First-principles data

r2SCAN meta-GGA gives strontium sulfate [#14] a volume of 13.3 A^3/atom. In the lab, SrSO4 (Pnma) shows a volume of 12.83 Å³/atom (diffraction).

r2SCAN meta-GGA predicts that Ni14PtGe [Amm2] has a volume of 11.1 A^3/atom.

PET-OMat-S (machine-learned potential) predicts that V2ZrCrN4 [#47] has a volume of 9.8 A^3/atom.

r2SCAN meta-GGA predicts that Mg8ZnGa2 [Immm] has a volume of 20.1 A^3/atom.

r2SCAN meta-GGA predicts that KSeF6 [R-3m] has a volume of 14.8 A^3/atom.

PET-OMAD-S (machine-learned potential) gives V5Ag [#65] a volume of 13.5 A^3/atom.

r2SCAN meta-GGA gives YSeS [#71] a volume of 24.0 A^3/atom.

rigid-ion Morse (force field) gives Ruddlesden-Popper Ba2ZrO4 [I4/mmm] a volume of 17.0 A^3/atom. Measurements on Ba2ZrO4 (I4/mmm) find a volume of 17.16 Å³/atom (diffraction).